DFT results

- SrCa3Hf4O12 (space group Pm), electrons: HSE06 + SOC thermopower at 300 K for a doping level of 1e+18 cm⁻³ -481 μV/K, thermopower at 300 K for a doping level of 1e+19 cm⁻³ -286 μV/K, thermopower at 300 K for a doping level of 1e+20 cm⁻³ -124 μV/K, thermopower at 300 K for a doping level of 1e+21 cm⁻³ -53 μV/K
- NiAs-type CuSn, biaxial ε∥ = +1.2%, (10-10) plane: PET-OMAD-S (machine-learned potential) lowest zone-center optical phonon frequency (negative if imaginary) 112.9 1/cm
- Co-Ni-Pt compound CoNiPt4 (space group P4/mmm): r²SCAN average imaginary part of the interband relative permittivity (800–2500 nm) 49
- As2H2KO8Sc (space group C2/c), evaluated at temperature T = 300 K: r²SCAN lattice thermal conductivity along the a axis 0.98 W/m-K, κL,b 1.3 W/m-K, κL,c 1.6 W/m-K
- Sr2SiTe2Se2 (space group P21/m): r2SCAN+rVV10 hull distance 0.0 meV/atom, energy of cohesion 4.15 eV atom⁻¹, crystal density 4.84 g/cc, SOC-corrected formation energy -1.411 eV atom⁻¹
- thulium monoantimonide (space group Fm-3m): r2SCAN+rVV10 atomic volume 28 Å³/atom; vs experiment: volume = 28.14 Å³/atom (diffraction)
- CGeMn3 (space group Cmcm): r²SCAN formation energy -0.2 eV atom⁻¹
- NaMnVCl6 (sodium manganese vanadium chloride) (space group P-31c): r2SCAN+U n-type DOS effective mass 2.4 m_e, Nc at 300 K 9.6e+19 cm^-3, energy difference from the first conduction band to the next with the same spin 0.00 eV, separation between the spin-up and spin-down conduction band minima 1.32 eV, hole eff. mass 5.4 m_e, DOS effective mass m*_DOS (holes) 4.1 m_e
- CuFe3O16P4 (space group Pm): r2SCAN+U O 2p orbital occupancy per atom 5.0, occupied O 2p band center relative to the valence band maximum -2.94 eV
- MoC (space group Cmcm), at 12 GPa: PET-OMAD-S (machine-learned potential) (remark: without LO-TO splitting) highest optical phonon frequency at Γ 590 1/cm
- Te2I (space group C2/m): rev-vdW-DF2 lowest zone-center optical phonon frequency (negative if imaginary) 29.12 1/cm
- OsInO4 (space group P21/c): MACE-MPA-0 (machine-learned potential) atomic volume 12 Å³/atom
- Sc3Mn2Si3 (scandium manganese silicide) (space group Cmcm): r²SCAN (remark: With all its spins parallel, the crystal lies 59 meV per spin above this order in r2SCAN, which is far more than in the model. So its spins don't follow the model, and none of these values can be relied on) average spin moment ms per Mn site including the moments it induces 2.74 μB
- CuAl2(101)/SnS(100): r2SCAN+rVV10 minimum atom–atom distance between film and substrate 2.43 angstrom, interface dipole potential step ΔV 0.68 eV
- In3AlO6 (indium aluminum oxide) (space group R-3), Mg(In) center: r2SCAN with HSE06 band edges number of singly occupied orbitals in the +2 charge state 1, number of singly occupied orbitals in the +1 charge state 0.00, number of singly occupied orbitals in the 0 charge state 1, number of singly occupied orbitals in the -1 charge state 0.00
- cobalt monotelluride (space group R3m): r²SCAN electronic density of states N(EF) with SO coupling 0.81 per eV per atom
- Ba-Pt-Bi compound BaPt4Bi12 (space group Im-3): r2SCAN+rVV10 Pt–Bi nearest-neighbor distance 2.79 angstrom, Ba–Bi nearest-neighbor distance 3.74 angstrom
- Sn2AsS (space group R-3m): r²SCAN optical dielectric constant (real part, 633 nm) 20, dielectric loss factor ε″ at 633 nm wavelength 56
- Ti-Mn-Pt-Al compound TiMnPtAl (space group F-43m): r²SCAN avg. on-site spring constant k of Ti 215 N/m, avg. on-site spring constant k of Mn 186 N/m, avg. on-site spring constant k of Pt 234 N/m, avg. on-site spring constant k of Al 161 N/m
- Ru-Pd-Al compound Ru5PdAl6 (space group Immm): r²SCAN plasma frequency ωp 4.96 eV, r.m.s. Fermi speed 4.42 ×10⁵ m/s, ρ·λ 10.6 ×10⁻¹⁶ Ω m², smallest principal plasma frequency 4.32 eV, largest intraband plasma frequency 5.39 eV, product of resistivity and electron mean free path along the most favourable axis 9.62 ×10⁻¹⁶ Ω m²
- Hf3PN6 (space group Cmc21): r²SCAN volume-normalised absorption cross-section of a small spherical particle in water over 400–700 nm 6.4 μm²/μm³, volume-normalised absorption cross-section of a small spherical particle in water over 700–1350 nm 10 μm²/μm³
- Y-Ir compound Y5Ir3 (space group P4/ncc), (100) surface, terminated by Y over Ir: r²SCAN displacement of surface yttrium atoms away from the middle of the slab -0.06 angstrom
- Ag-Ga-Al compound Ag2GaAl6 (space group C2/m), (100) surface, 16.9-Å-thick slab: r2SCAN+SOC surface formation energy 1.0 J/m^2
- Na3AlAs2 (sodium aluminum arsenide) (space group Ibam), temperature: 300, carriers: electrons, doping: 19: AMSET in r2SCAN n-type carrier mobility at 300 K computed with AMSET 122 cm² V⁻¹ s⁻¹, AMSET thermopower at n = 10¹⁹ cm⁻³ and T = 300 K -141 μV/K, AMSET-calculated power factor (PF) at 300 K, maximised over electron concentration 16.0 μW/(cm K²)
- C5Si4Ta (space group P3m1): GFN1-xTB (tight binding) atomic volume 12 Å³/atom
- SSe7Ta2W2 (space group P3m1): r2SCAN+D3(BJ) electronic density of states near the Fermi level (within about 0.4 eV) 0.344 states/eV per atom
- Li4PbCoO6 (lithium lead cobalt oxide) (space group C2): r2SCAN+U shifted to the HSE06 gap direct absorption edge (α = 1 μm⁻¹) 3.10 eV, calculated onset energy in excess of the band gap Eg 0.19 eV, direct absorption edge (α = 10 μm⁻¹) 3.29 eV, direct-transition absorption coefficient α(589 nm) 0.00 per μm, ideal PCE at 0.5 μm absorber thickness (direct transitions only) 3.4 %
- LuCu2O4 (lutetium copper oxide) (space group I41/a), uniaxial strain ∥ [001]: +2%: SevenNet-l3i5 (machine-learned potential) E_strain 3.719 meV/atom, applied uniaxial stress (σ > 0 for tension) 5.540 GPa
- Li2MgVO4 (lithium magnesium vanadium oxide) (space group P2/m): r2SCAN+U electron m* at 12° relative to [10−1] 3.0 m_e, electron m* at 12° relative to [101] 7.3 m_e, effective electron mass in the b direction 11 m_e
- Ba2ZrTiO6 (barium zirconium titanium oxide) (space group P4/mmm): r²SCAN median of the optical transition energies 7.767 eV
- CoIr2Ge4 (space group C2/m): r²SCAN (remark: metallic, and in good metals electrons carry most of the heat) bulk-to-shear modulus ratio 2.60, longitudinal sound velocity vL 4.39 km s⁻¹, transverse acoustic velocity 2.22 km s⁻¹, average sound velocity 2.49 km s⁻¹, ΘD 292 K, κ_min 0.76 W/m-K
- BaSc4S6 (barium scandium sulfide) (space group Cmcm): r²SCAN ħω_p (intraband, unscreened) 2.52 eV, smallest principal value of unscreened ħω_p 1.14 eV, energy of the lowest plasmon mode 1.45 eV, spectral width of the transmission window above the plasmon 0.00 eV, solar-weighted absorptance of an optically thick sample 69 %, luminous transmittance T_lum for a 10 nm thin film 84 %